{"compound": "HfTiSe3", "space_group": "Pbcn", "method": "r2SCAN+rVV10", "maximum magnetic moment on an individual atom [μB]": 0.95, "magnetization [T]": 0.00, "absolute spin polarisation at the Fermi level [%]": 0.00, "E(lowest non-FM order) − E(FM) [meV per magnetic atom]": -25}
{"compound": "CdVO3", "space_group": "Pnma", "method": "r2SCAN+U", "maximum magnetic moment on an individual atom [μB]": 0.73, "magnetization [T]": 0.17, "E(lowest non-FM order) − E(FM) [meV per magnetic atom]": 1, "expt.": "net moment 0.2 μB/atom (roughly, at 2 K, by SQUID magnetometry, on a polycrystal)"}
{"compound": "tetragonal Gd2Ru2In", "space_group": "P4/mbm, no. 127", "method": "r²SCAN", "maximum magnetic moment on an individual atom [μB]": 7.11, "magnetization [T]": 1.52, "absolute spin polarisation at the Fermi level [%]": 49, "E(lowest non-FM order) − E(FM) [meV per magnetic atom]": 13}
{"compound": "monoclinic Ti3O5", "space_group": "C2/m, no. 12", "method": "r²SCAN", "maximum magnetic moment on an individual atom [μB]": 0.23, "magnetization [T]": 0.00, "absolute spin polarisation at the Fermi level [%]": 0.00, "E(lowest non-FM order) − E(FM) [meV per magnetic atom]": -4.3}
{"compound": "orthorhombic LiMgZnCoMn2O8", "space_group": "Cmc21, no. 36", "method": "r2SCAN+U", "remark": "the magnetic order is undecided", "maximum magnetic moment on an individual atom [μB]": 2.62, "magnetization [T]": 0.52, "E(lowest non-FM order) − E(FM) [meV per magnetic atom]": -1}
{"compound": "Sc2IrO6", "space_group": "P321", "method": "r²SCAN", "maximum magnetic moment on an individual atom [μB]": 1.14, "magnetization [T]": 0.00, "E(lowest non-FM order) − E(FM) [meV per magnetic atom]": -54}
{"compound": "orthorhombic Ta3Pt4C", "space_group": "Cmcm, no. 63", "method": "r²SCAN", "remark": "the magnetic order is undecided", "maximum magnetic moment on an individual atom [μB]": 0.20, "magnetization [T]": 0.01, "absolute spin polarisation at the Fermi level [%]": 6, "E(lowest non-FM order) − E(FM) [meV per magnetic atom]": 0.0}
{"compound": "monoclinic TlGd4Al3Ta2O16", "space_group": "C2/c, no. 15", "method": "r2SCAN+rVV10", "remark": "the magnetic order is undecided", "maximum magnetic moment on an individual atom [μB]": 6.86, "magnetization [T]": 0.00, "E(lowest non-FM order) − E(FM) [meV per magnetic atom]": -2}
{"compound": "rhombohedral Na2Ni3Cl8", "space_group": "R-3m, no. 166", "method": "r2SCAN+U", "remark": "the magnetic order is undecided", "maximum magnetic moment on an individual atom [μB]": 1.69, "magnetization [T]": 0.00, "E(lowest non-FM order) − E(FM) [meV per magnetic atom]": 0.0}
{"compound": "triclinic VMoS4F", "space_group": "P-1, no. 2", "method": "r2SCAN+rVV10", "maximum magnetic moment on an individual atom [μB]": 2.23, "magnetization [T]": 0.00}
{"compound": "monoclinic Mn2TaSe6", "space_group": "C2/m, no. 12", "method": "r2SCAN+U", "remark": "the magnetic order is undecided", "maximum magnetic moment on an individual atom [μB]": 3.92, "magnetization [T]": 0.39, "absolute spin polarisation at the Fermi level [%]": 96, "E(lowest non-FM order) − E(FM) [meV per magnetic atom]": 4}
{"compound": "cubic Cs2TlRuF6", "space_group": "Fm-3m, no. 225", "method": "r²SCAN", "remark": "the magnetic order is undecided", "maximum magnetic moment on an individual atom [μB]": 0.64, "magnetization [T]": 0.06, "E(lowest non-FM order) − E(FM) [meV per magnetic atom]": 0.0}
{"compound": "cubic Cu5FeO8", "space_group": "F-43m, no. 216", "method": "r2SCAN+U", "maximum magnetic moment on an individual atom [μB]": 3.71, "magnetization [T]": 0.25, "E(lowest non-FM order) − E(FM) [meV per magnetic atom]": -89}
{"compound": "cubic CrSe2", "space_group": "Fd-3m, no. 227", "method": "r2SCAN+rVV10", "maximum magnetic moment on an individual atom [μB]": 2.67, "magnetization [T]": 0.44, "absolute spin polarisation at the Fermi level [%]": 58, "E(lowest non-FM order) − E(FM) [meV per magnetic atom]": 31}
{"compound": "tetragonal MnPt2Al4", "space_group": "P4/mmm, no. 123", "method": "r²SCAN", "maximum magnetic moment on an individual atom [μB]": 3.68, "magnetization [T]": 0.41, "absolute spin polarisation at the Fermi level [%]": 19, "E(lowest non-FM order) − E(FM) [meV per magnetic atom]": 8}
{"compound": "triclinic Ca8Mo15O32Se", "space_group": "P1, no. 1", "method": "r2SCAN+U", "maximum magnetic moment on an individual atom [μB]": 1.76, "magnetization [T]": 0.03}
{"compound": "tetragonal MnCoNi6", "space_group": "P4/mmm, no. 123", "method": "r²SCAN", "maximum magnetic moment on an individual atom [μB]": 3.59, "magnetization [T]": 1.35, "absolute spin polarisation at the Fermi level [%]": 64, "E(lowest non-FM order) − E(FM) [meV per magnetic atom]": 45}
{"compound": "monoclinic Mn3Fe8O16", "space_group": "P2, no. 3", "method": "r2SCAN+U", "maximum magnetic moment on an individual atom [μB]": 4.07, "magnetization [T]": 0.51, "E(lowest non-FM order) − E(FM) [meV per magnetic atom]": -248}
{"compound": "orthorhombic Fe2Au5As3", "space_group": "Cmc21, no. 36", "method": "r2SCAN+rVV10", "maximum magnetic moment on an individual atom [μB]": 2.90, "magnetization [T]": 0.00, "absolute spin polarisation at the Fermi level [%]": 0.00, "E(lowest non-FM order) − E(FM) [meV per magnetic atom]": -36}
{"compound": "trigonal NiZrN2", "space_group": "P3m1, no. 156", "method": "r²SCAN", "maximum magnetic moment on an individual atom [μB]": 0.46, "magnetization [T]": 0.01, "absolute spin polarisation at the Fermi level [%]": 20}
{"compound": "orthorhombic BaIrO2", "space_group": "Cmcm, no. 63", "method": "r²SCAN", "remark": "the magnetic order is undecided", "maximum magnetic moment on an individual atom [μB]": 0.15, "magnetization [T]": 0.00, "absolute spin polarisation at the Fermi level [%]": 0.00, "E(lowest non-FM order) − E(FM) [meV per magnetic atom]": -1}
{"compound": "triclinic La8Ga7VO24", "space_group": "P-1, no. 2", "method": "HSE", "maximum magnetic moment on an individual atom [μB]": 1.50, "magnetization [T]": 0.05, "E(lowest non-FM order) − E(FM) [meV per magnetic atom]": 0.0}
{"compound": "orthorhombic MoFe2B4", "space_group": "Immm, no. 71", "method": "r²SCAN", "maximum magnetic moment on an individual atom [μB]": 1.92, "magnetization [T]": 0.00, "absolute spin polarisation at the Fermi level [%]": 0.00, "E(lowest non-FM order) − E(FM) [meV per magnetic atom]": -86}
{"compound": "Ba2CrRuO6", "space_group": "R-3m", "method": "r²SCAN", "maximum magnetic moment on an individual atom [μB]": 2.17, "magnetization [T]": 0.00, "E(lowest non-FM order) − E(FM) [meV per magnetic atom]": -340}